First-principles data

HISS run on MnFeNiGa in F-43m (remark: doubtful) finished: V/N = 13 Å^3/atom
r2SCAN meta-GGA run on beta-MoGe2 in I4/mmm finished: V/N = 15 Å^3/atom [measured: MoGe2 (Pnma): volume 15.65 Å³/atom (diffraction)]